Computed values

| Crystal | Space group | System | Theory | Remark | Result | experiment |
|---|---|---|---|---|---|---|
| MnSrTeO6 | P312 | at 300 K | r2SCAN+U | - | lattice thermal conductivity (a) 12 W/(m K); lattice thermal conductivity (b) 12 W/(m K); lattice thermal conductivity (c) 5.7 W/(m K) | - |
| La2CuSe | Cmcm | - | r2SCAN+rVV10 | - | resistivity times mean free path along worst axis 41.0 ×10⁻¹⁶ Ω m² | - |
| Ni2Zr2Ge | C2/c | - | r²SCAN | - | volume 16 Å³ per atom | - |
| Cu4LaSr3O8 | Pmc21 | - | r²SCAN | - | magnetic moment 0.0 μB per atom | - |
| YB4(100) [P4/mbm]/MoS2(0001) [R3m] | - | - | r2SCAN+rVV10 | - | shortest distance across 1.91 Å; interface dipole -1.17 eV | - |
| hcp Re | P63/mmc | - | PBEsol + SOC | - | electron phonon coupling lambda 0.52; three lowest branches share of lambda 57 %; superconducting temperature 1.6 K; superconducting temperature anisotropic 1.7 K; superconducting temperature by McMillan's formula 1.8 K; superconducting temperature by Allen and Dynes formula 1.8 K | electron–phonon coupling constant 0.46 (by McMillan's formula), superconducting temperature 1.697 K (hexagonal) |
| antiperovskite CuNi3N | - | - | r²SCAN | - | magnetic moment 0.2 μB per atom | - |
| AlTa3 | Cmcm | (110) surface | r²SCAN | - | work function 4.2 eV | - |
| V3Fe3NaO12 | P1 | - | r2SCAN+U | - | volume 13 Å³ per atom | volume 12.64 Å³/atom (diffraction) |
| B2TeO5 | C2/c | - | r2SCAN+rVV10 | - | elastic constant (C44) 29.0 GPa; elastic constant (C55) 16.7 GPa; elastic constant (C66) 14.2 GPa; elastic constant (C15) 3.8 GPa; elastic constant (C25) 2.9 GPa; elastic constant (C35) 3.3 GPa | - |
| B2 RuZr | Pm-3m | - | HSEsol | - | formation energy -0.9 eV per atom | formation enthalpy -137 kJ/mol, or -0.712 eV/atom (calorimetry) |
| GaKSb4 | Pnma | - | r2SCAN+rVV10 | - | volume 32 Å³ per atom | - |
| monoclinic HfO2 | P21/c | Mg on Hf's site next to Si on Hf's site | HSE | some electrons of Mg_Hf–Si_Hf(-4) may be the host's own; Mg_Hf–Si_Hf(-4) may not be converged; some electrons of Si_Hf(-2) may be the host's own | binding energy (positive if they attract) (Mg_Hf(-2) + Si_Hf(-2) → Mg_Hf–Si_Hf(-4)) -0.33 eV | - |
| Cr2MnSe4 | P-1 | neutral vacancy on the chromium sublattice, 28-atom cell | PBEsol+DMFT | - | largest lasting moment of a d shell in the paramagnet 4.369 μB; largest instantaneous moment of a d shell 4.451 μB | - |
| amorphous (Al2O3)0.613(HfO2)0.194(SiO2)0.194 | - | - | r2SCAN+rVV10 | a learned potential made the glass; this method failed its lab check; its conductivities tend to be low | Allen-Feldman thermal conductivity (600 K) 1.51 W/(m K) | - |
| SnPt2Tm | P63/mmc | - | r²SCAN | - | absorption of a small sphere in water (400 to 700 nm) 22 μm²/μm³; absorption of a small sphere in water (700 to 1350 nm) 5.6 μm²/μm³ | - |
| Ni9Ge2Si | P4/mmm | - | r²SCAN | - | interband ε2 (0.5 eV) 22; interband ε2 (0.75 eV) 38; interband ε2 (1 eV) 67; interband ε2 (1.25 eV) 83; interband ε2 (1.5 eV) 56; interband ε2 (2 eV) 29 | - |
| Ga3AgY3Ge2 | P-62m | - | r²SCAN | - | interband ε2 (3 eV) 19; interband ε2 (5 eV) 6.7 | - |
| ZnCsAs | P-6m2 | (11-20) surface, 4.2 Å film | PBEsol+D3 | - | surface ionization energy 2.6 eV | - |
| SrSeO4 | P21/c | Na on Sr's site | r2SCAN with HSE06 band edges | - | unpaired electrons (charge +1) 0.00; unpaired electrons (charge 0) 1; unpaired electrons (charge -1) 0.00 | - |
| CaNiC2O6 | R-3 | (10-14) surface, O-terminated, with O and C beneath | r2SCAN+U | - | filled surface states above valence top 0.30 eV; empty surface states below conduction bottom 0.41 eV; tensile surface stress averaged over directions 1.2 N/m | - |
| Bi2O2BrCl | P4mm | - | r2SCAN+rVV10 | - | calculated least direct gap with spin-orbit coupling 2.66 eV | - |
| AgAlS2 (silver thioaluminate) | P3m1 | - | GGA-PBEsol | - | volume 18 Å³ per atom | volume 18.14 Å³/atom (diffraction) |
| NiHfSi3 | Cmmm | - | r²SCAN | - | quadrupole coupling size (Ni) 5.02 MHz; highest NQR line (Ni) 2.52 MHz | - |
| CuGa2AsTe2 | I-4m2 | self-trapped electron | r2SCAN+rVV10 | no self-trapped carrier was found | trapping energy 0.00 eV | - |
| Bi2Sb2Te3 | R-3m | - | r2SCAN+rVV10 | - | reflectance (450 nm) 75 %; reflectance (550 nm) 73 %; reflectance (633 nm) 73 %; reflectance (650 nm) 73 % | - |
| CrRbSe2 | R3m | at 300 K | r²SCAN | - | lattice thermal conductivity within one 100 nm grain (a) 4.0 W/(m K); lattice thermal conductivity within one 100 nm grain (b) 4.0 W/(m K); lattice thermal conductivity within one 100 nm grain (c) 1.6 W/(m K) | - |
| CuPtSr2 | R3m | - | r2SCAN+rVV10 | - | states at Fermi level with spin-orbit coupling 0.73 per eV per atom | - |
| In2ZrN2 | R-3m | - | r2SCAN+D3(BJ) | - | lowest optical phonon at the zone centre (negative if imaginary) 25.74 cm⁻¹ | - |
| Hg2MgZn3S6 | Cm | +4.5% shear strain between [001] and [010] | HSE | - | mean distance to the nearest neighbour 2.397 Å; shortest distance from S to its first shell of neighbours 2.346 Å; longest distance from S to its first shell of neighbours 2.542 Å | - |
| PtFeCa2O6 | C2/m | - | r2SCAN+U | - | shear modulus 54.6 GPa; Young's modulus 148 GPa; Poisson ratio 0.36; density 6.18 g/cm³; hydrostatic bulk modulus 171 GPa; universal anisotropy index 1.1 | - |
| Mg4B6O13 | I-43m | - | GGA-PBEsol | - | mean linear thermal expansion at 300 K in the full quasi-harmonic approximation by PBEsol 3.2 10⁻⁶/K; share of the positive part of the expansion at 300 K that modes with a negative Grüneisen parameter cancel, by PBEsol 14 % | - |